First-principles data

Pd5Si in C2/m, monoclinic was studied in r²SCAN, where its formation energy equals -0.35 eV per atom.

CsRb3Pt2H4 in Amm2, orthorhombic was studied in BEEF-vdW, where its formation energy equals -0.30 eV per atom.

Within r²SCAN, Sc8IrIn2 in Immm is found to have a formation energy of -0.47 eV per atom.

Within r2SCAN+U+rVV10, FePdSbO5 in P-1, triclinic is found to have a formation energy of -1.32 eV per atom.

Within r²SCAN, BaSrGe in Pnma, orthorhombic is found to have a formation energy of -0.66 eV per atom.

MgMoB4 in Cmcm, orthorhombic was studied in r²SCAN, where its formation energy equals -0.39 eV per atom.

VTa3 in P4/mmm, tetragonal was studied in MACE-MPA-0 (machine-learned potential), where its formation energy equals 0.04 eV per atom.

YZrSn in P4/nmm, tetragonal was studied in r²SCAN, where its formation energy equals -0.72 eV per atom.

Ta4NiH5 in Pbcm, orthorhombic was studied in r²SCAN, where its formation energy equals -0.13 eV per atom.

GeSi3 in R3m, rhombohedral was studied in r2SCAN+rVV10, where its formation energy equals 0.01 eV per atom.

Within r²SCAN, YRh2In in Fm-3m is found to have a formation energy of -0.81 eV per atom.

Y3GaO in Pnma, orthorhombic was studied in r2SCAN+rVV10, where its formation energy equals -1.59 eV per atom.

As measured, NaF (Fm-3m) has a formation enthalpy of -575.4 kJ/mol, or -2.982 eV/atom (298 K, NIST-JANAF thermochemical tables). rocksalt NaF in Fm-3m, cubic was studied in MACE-MPA-0 (a learned potential that was trained on PBE), at its own relaxed structure and not DFT's, where its formation energy equals -2.71 eV per atom.

SrCr3O(PO4)3 in P21/m, monoclinic was studied in r2SCAN+U, where its formation energy equals -2.62 eV per atom.

Within r2SCAN+rVV10, BaSnTe in P-6m2, hexagonal (remark: doubtful: it includes the strain energy of another functional's geometry) is found to have a formation energy of -0.85 eV per atom.

Y2FeSn2 in C2/m, monoclinic was studied in r²SCAN, where its formation energy equals -0.56 eV per atom.

Experiment gives CaF2 (Fm-3m) a formation enthalpy of -1220 kJ/mol (298 K). CaF2 in P42/mnm was studied in r²SCAN, where its formation energy equals -4.16 eV per atom.

Within r²SCAN, BaCdPCl in R3m, rhombohedral is found to have a formation energy of -1.36 eV per atom.

Within r²SCAN, BaNp2F8 in C2/m is found to have a formation energy of -4.18 eV per atom.

Hg2GeO4 in Fddd, orthorhombic was studied in r2SCAN+D3(BJ), where its formation energy equals -1.03 eV per atom.

Sr2SnSe5 in P21212, orthorhombic was studied in rev-vdW-DF2, where its formation energy equals -1.23 eV per atom.

AgIn5S8 in Pmma (no spin) was studied in r²SCAN, where its formation energy equals -0.73 eV per atom.

Within r2SCAN+U, BiFeIn2O6 in R3, rhombohedral is found to have a formation energy of -1.64 eV per atom.

AgAl2AsSe2 in I-4m2 was studied in r2SCAN+SOC, where its formation energy equals -0.68 eV per atom.

Within r²SCAN, Mg3Ag2Zn4 in C2/m, monoclinic is found to have a formation energy of -0.09 eV per atom.

Si2B2O7 in Pmn21, orthorhombic was studied in HSE, where its formation energy equals -2.64 eV per atom.

Within HSE, IrRhCdIn in F-43m, cubic is found to have a formation energy of -0.27 eV per atom.

Within vdW-DF-cx, Zn2MoO4(TeO3) in P21 is found to have a formation energy of -1.59 eV per atom.

Within r²SCAN, ScCuGa in Pnma is found to have a formation energy of -0.56 eV per atom.

Within r²SCAN, Rb2RaCd2O4 in C2/m is found to have a formation energy of -1.54 eV per atom.

Within r²SCAN, Mg3PoO6 in R-3, rhombohedral is found to have a formation energy of -2.08 eV per atom.

Ga2Ge4O11 in P-1, triclinic was studied in r2SCAN+rVV10, where its formation energy equals -1.84 eV per atom.